formula; space group; system; lab value; theory; remark; result
Ga2CsH3P2O10; P21/c, no. 14; -; -; r²SCAN; -; "occupation n_5p per Cs atom 6.0; cesium 5p band centre (filled states only, valence band top at zero) -5.45 eV; occupation n_4s per Ga atom 0.5; gallium 4s band centre (filled states only, valence band top at zero) -6.51 eV; occupation n_4p per Ga atom 0.8; gallium 4p band centre (filled states only, valence band top at zero) -4.57 eV"
hexagonal tungsten carbide; -; under uniaxial strain of +2.4% in the [0001] direction, other dimensions fixed; -; r²SCAN; -; lowest zone-center optical phonon frequency (negative if imaginary) 508.3 1/cm
Hf2TaAg; P4/mmm; -; -; r²SCAN; -; "plasma frequency ω_p 3.95 eV; root-mean-square Fermi velocity 4.33 ×10⁵ m/s; interconnect figure of merit ρλ 14.6 ×10⁻¹⁶ Ω m²; minimum unscreened plasma frequency 2.41 eV; largest intraband plasma frequency 4.53 eV; ρ_0λ along the best axis 11.4 ×10⁻¹⁶ Ω m²"
thiogallate-type cadmium aluminum selenide; -; -; -; r2SCAN and r2SCAN+rVV10; signs depend on the cell's orientation; "r41^ion 0.75 pm/V; r63^ion 0.28 pm/V; r51^ion -0.01 pm/V; r13^ion -0.06 pm/V"
V2MgCl6; C2/m, no. 12; -; -; r2SCAN+U+rVV10 shifted to the HSE06 gap; -; "refractive index n at 30° from [100] (λ = 589 nm) 1.79; n(589 nm) at 45° from c 1.85; principal refractive index at 589 nm approximately along b* 1.86"
CaAl2O4; P21/m; +1.2% uniaxial strain along [100]; -; HSE06; -; computed minimum direct band gap 6.876 eV
A15 SnV3; -; -; -; vdW-DF2; -; net magnetic moment μ 0.00 μB per atom
GaAlN2; Pmc21; -1% biaxial strain in the (001) plane; -; vdW-DF; -; computed bandgap energy 3.40 eV
ordered Ga0.75Al0.25N; I-42m, no. 121; ε_[001] = -4.5%, uniaxial; Ga0.75Al0.25N (alloy, P63mc): band gap 3.95 eV (film, 106 nm, 300 K, spectroscopic ellipsometry); B1WC; -; computed minimum direct band gap 3.477 eV
Mg7Ca; P-6m2, no. 187; -; -; r²SCAN; metallic, and in good metals electrons carry most of the heat; "bulk/shear modulus ratio 3.15; longitudinal acoustic velocity 5.28 km s⁻¹; shear sound velocity 2.49 km s⁻¹; average speed of sound 2.80 km s⁻¹; T_D 286 K; minimum phonon thermal conductivity 0.67 W m-1 K-1"
B2 PtSc; Pm-3m, no. 221; -; a = 3.27 Å (diffraction); PBEsol; -; "crystallographic density D_x 11.51 g cm⁻³; average nearest-neighbor distance 2.823 Å; a 3.260 Å; mean distance d_avg of the 8 nearest atoms from the Pt site 2.823 Å"
MoWNb3; C2/m, no. 12; -; -; r²SCAN; -; bulk elastic modulus 219 GPa